DFT results

We ran DFT-LDA on rock-salt SrS (+1.5% biaxial strain in the (111) plane) and found that its volume is 26 Å³/atom. Experimentally, unstrained SrS (Fm-3m) has a volume of 27.27 Å³/atom (diffraction). When Mn2As2O7 (C2) is calculated with GGA-PBE, the volume is 13 Å³/atom. Measurements on Mn2As2O7 (C2/m) find a volume of 12.57 Å³/atom (295 K, diffraction). When Mn2O3 (P-31c) is calculated with r2SCAN+U, the volume is 10 Å³/atom. Measurements on Mn2O3 (Ia-3) find a volume of 10.44 Å³/atom (diffraction). We ran r2SCAN+rVV10 on CaP2Br2 (P2_1) and found that its volume is 28 Å³/atom. When In6Te3Se2S (Cm) is calculated with PET-OMat-S+D3(BJ) (machine-learned potential), the volume is 32 Å³/atom. We ran r²SCAN on BaTiN2 (I-42d) and found that its volume is 17 Å³/atom. When TlNi2RhS4 (Fmm2) is calculated with GGA-PBEsol, the volume is 22 Å³/atom. We ran r²SCAN on La4Y2O6Te3 (I4/mmm) and found that its volume is 21 Å³/atom.